First-principles data

SnNiMg<sub>4</sub> [#71] by r²SCAN → L* 86, colour parameter a* 1, color parameter b* -1, CIELAB chroma 2
ordered In<sub>0.2</sub>Al<sub>0.8</sub>Sb [#44], H in an interstitial position by r2SCAN+rVV10 with HSE06 band edges → trap level E<sub>t</sub> − E<sub>v</sub> (+/−) 0.44 eV, trap depth E<sub>c</sub> − E<sub>t</sub> (+/−) 1.16 eV
c-indium oxide, substitutional C impurity at the O site paired with an O vacancy by r²SCAN (remark: C_O–v_O(+8) may not be converged; the host may rearrange around C_O–v_O(+8); C_O(+6) may not be converged) → binding energy of the complex for C<sub>O</sub><sup>••••••</sup> + V<sub>O</sub><sup>••</sup> → (C<sub>O</sub>–V<sub>O</sub>)<sup>••••••••</sup> (positive = bound) -2.77 eV
Al<sub>2</sub>KF<sub>7</sub> [#65] by r²SCAN → conduction-band effective mass 0.53 m₀
NbTaY<sub>2</sub>Ge<sub>2</sub> [#115] by r²SCAN → 4d orbital population per Y atom (occupied states) 2.1, occupied Y 4d band centre relative to E<sub>F</sub> -1.91 eV, 5d orbital population per Ta atom (occupied states) 3.9, occupied Ta 5d band centre relative to E<sub>F</sub> -1.92 eV, 4d orbital population per Nb atom (occupied states) 4.3, occupied Nb 4d band centre relative to E<sub>F</sub> -1.93 eV
C2Cl4N3P [Cmcm] by LDA → formation enthalpy -0.41 eV per atom
Ti<sub>6</sub>ZnN<sub>4</sub> [#166] by r²SCAN → magnetic moment per atom 0.00 μB per atom
V<sub>4</sub>MgS<sub>8</sub> [#216] by r2SCAN shifted to the HSE06 gap → refractive index n (λ → ∞) 3.24, high-frequency dielectric constant 10.5, index of refraction at 589 nm 4.38, absorption threshold for vertical transitions at α = 1 μm⁻¹ 1.65 eV, calculated E<sub>onset</sub> − E<sub>g</sub> 0.01 eV, absorption threshold for vertical transitions at α = 10 μm⁻¹ 1.65 eV
NaNCO [Cmcm], on the lattice of AgNCO by evGW0+BSE → electron–hole binding energy of the lowest direct excitonic state 3.461 eV, first bright exciton energy E<sub>X</sub> 8.103 eV, n<sub>BSE</sub>(589 nm) 1.516
Li<sub>10</sub>N<sub>3</sub>Br [#187] by r2SCAN shifted to the HSE06 gap → calculated E<sub>onset</sub> − E<sub>g</sub> 0.48 eV, absorption threshold for vertical transitions at α = 10 μm⁻¹ 3.31 eV, optical absorption coefficient for vertical transitions at a wavelength of 589 nm 0.00 per μm, theoretical maximum power conversion efficiency of a 0.5 μm thick solar cell from direct absorption 4.3 %
ScMnAc<sub>2</sub>O<sub>6</sub> [#123] by r2SCAN+U → calculated SOC-corrected band gap 0.00 eV
NbMo [Cmmm] by r²SCAN → intraband plasma frequency 8.17 eV, RMS Fermi velocity 8.50 ×10⁵ m/s, ρλ 6.63 ×10⁻¹⁶ Ω m², minimum plasma energy ħω_p 7.96 eV, ω<sub>p</sub>,max 8.38 eV, product of resistivity and electron mean free path along the most favourable axis 6.18 ×10⁻¹⁶ Ω m²
ordered Ge<sub>0.125</sub>Si<sub>0.875</sub> [#215], substitutional As impurity at the Ge site, growth conditions most conducive to defect formation by r2SCAN with HSE06 band edges → defect formation energy at the valence band maximum (q = +1) -0.23 eV, defect formation energy at the valence band maximum (q = 0) 0.71 eV
ML MoS<sub>2</sub> contacted by IrO<sub>2</sub>(110) by r2SCAN+rVV10 → rigid work of separation 0.685 J/m^2, equilibrium interlayer distance d<sub>eq</sub> 2.05 Å, contact work function 6.01 eV, E<sub>vac</sub>(with sheet) − E<sub>vac</sub>(without sheet) -0.708 eV
Ni<sub>8</sub>FeB<sub>2</sub> [#12] by r²SCAN → 3d orbital population per Fe atom (occupied states) 6.5, occupied Fe 3d band centre relative to E<sub>F</sub> -3.61 eV, 3d orbital population per Ni atom (occupied states) 8.8, occupied Ni 3d band centre relative to E<sub>F</sub> -2.09 eV, 2p orbital population per B atom (occupied states) 2.8, occupied B 2p band centre relative to E<sub>F</sub> -4.73 eV
NiCa<sub>2</sub>N<sub>2</sub> [#139] by WC → largest atomic spin magnetic moment 0.967 μ_B
Sc3Co [Cmcm] by r²SCAN → resistivity–mean free path product along the worst axis 47.9 ×10⁻¹⁶ Ω m², charge-current spin polarization P<sub>j</sub> 57 %
3R-TaS2 [R3m], -2% biaxial strain in the (0001) plane by r2SCAN+D3(BJ) → lowest zone-center optical phonon frequency (negative if imaginary) 240.9 1/cm
BaNaP<sub>3</sub>O<sub>9</sub> [#19] by r²SCAN → volume 14.2 Å³ per atom; vs observed: volume = 14.02 Å³/atom (diffraction)
selenium [#152] by LDA (remark: without LO-TO splitting) → highest Γ-point phonon frequency 199 1/cm; vs observed: highest zone-centre phonon = 237 cm⁻¹ (trigonal, A1 mode, Raman scattering)
CoPS<sub>4</sub> [#12] by LMBJ → hole eff. mass (directional harmonic avg.) 0.729 m₀
CaZn3O4 [Cm], Cl on O's site, site 2a at 0.31 0 0.29, in the growth that favours it most by r2SCAN with HSE06 band edges (remark: further charges may be stable) → defect formation energy at the valence band maximum (q = +1) -2.52 eV
ReNb [#221] by r²SCAN → calculated SOC-corrected band gap 0.00 eV; vs observed: ReNb (phase not stated): band gap = 0 eV (a metal, no gap)
GaSnIrS2 [Cm] by r²SCAN → slope of E<sub>g</sub> versus pressure 17.6 meV/GPa, calculated slope of E<sub>g</sub> versus the natural logarithm of volume -1.81 eV, calculated V(∂E<sub>g</sub>^dir/∂V) -1.81 eV, inverse volume compressibility 103 GPa